Simulation summary

| compound | symmetry | system | method | remark | result | expt. |
|---|---|---|---|---|---|---|
| SnGaBa4 | P-1 | - | r²SCAN | metallic, and in good metals electrons carry most of the heat | bulk over shear modulus 1.82; longitudinal sound speed 2.53 km/s; transverse sound speed 1.43 km/s; mean sound speed 1.59 km/s; Debye temperature 133 K; minimum lattice thermal conductivity 0.24 W/(m K) | - |
| CaSe2O5 | Pbcn | - | r²SCAN | - | volume 16.4 Å³/atom | CaSe2O5 (Pbca): volume = 14.98 Å³/atom (diffraction) |
| Sn2NpTlCl8 | P-1 | - | r2SCAN+U | - | electrons per atom (filled shells, Tl 6s) 2.0; band centre from the valence band top (filled shells, Tl 6s) -4.05 eV; electrons per atom (filled shells, Tl 6p) 0.7; electrons per atom (filled shells, Np 6d) 1.6; electrons per atom (filled shells, Np 5f) 4.2; band centre from the valence band top (filled shells, Np 5f) -0.37 eV | - |
| AuBiS2 | Pm | - | r2SCAN+rVV10 | - | energy above hull 83 meV/atom; cohesive energy 3.35 eV/atom; density 7.99 g/cm³; formation energy with spin-orbit coupling -0.148 eV/atom | - |
| Sn2Be2PAs3 | C2 | - | PBEsol | - | hole mass (harmonic mean over directions) 0.166 m_e | - |
| AlGaIn4Sb6 | Cm | - | TPSS | - | energy of formation -0.08 eV/atom | - |
| SrB2H8 | Pbcn | - | r²SCAN | - | energy above hull 0.0 meV/atom; cohesive energy 3.42 eV/atom; density 1.75 g/cm³ | - |
| Bi2OS2 | C2/m | - | r2SCAN+D3(BJ) | - | lattice constant a 10.98 Å; lattice constant b 4.107 Å; lattice constant c 10.56 Å; density 7.102 g/cm³; mean distance to the nearest neighbour 2.402 Å; β of the conventional cell 102.1 ° | - |
| Pb4S3Se | P21/m | (001) facet, slab thickness = 11.9 Å | PET-OMat-S (machine-learned potential) | - | surface energy 0.12 J/m2 | - |
| AuGd3O6 | P-1 | 600 K | r²SCAN | - | lattice thermal conductivity within one 100 nm grain (a) 2.2 W/(m K); lattice thermal conductivity within one 100 nm grain (b) 2.5 W/(m K); lattice thermal conductivity within one 100 nm grain (c) 2.0 W/(m K) | - |
| Na2MgB4N4H20 | I41/a | holes | HSE06 with spin–orbit coupling | The holes are so heavy that they may hop rather than move in bands, which the calculation assumes | Seebeck coefficient at 600 K (doping 1e+18 per cm³) 812 μV/K; Seebeck coefficient at 600 K (doping 1e+19 per cm³) 614 μV/K; Seebeck coefficient at 600 K (doping 1e+20 per cm³) 415 μV/K; Seebeck coefficient at 600 K (doping 1e+21 per cm³) 216 μV/K | - |
| AuSr2As | Fm-3m | CB electrons | HSE06 with spin–orbit coupling | - | Seebeck coefficient at 300 K (doping 1e+18 per cm³) -504 μV/K; Seebeck coefficient at 300 K (doping 1e+19 per cm³) -308 μV/K; Seebeck coefficient at 300 K (doping 1e+20 per cm³) -136 μV/K; Seebeck coefficient at 300 K (doping 1e+21 per cm³) -46 μV/K | - |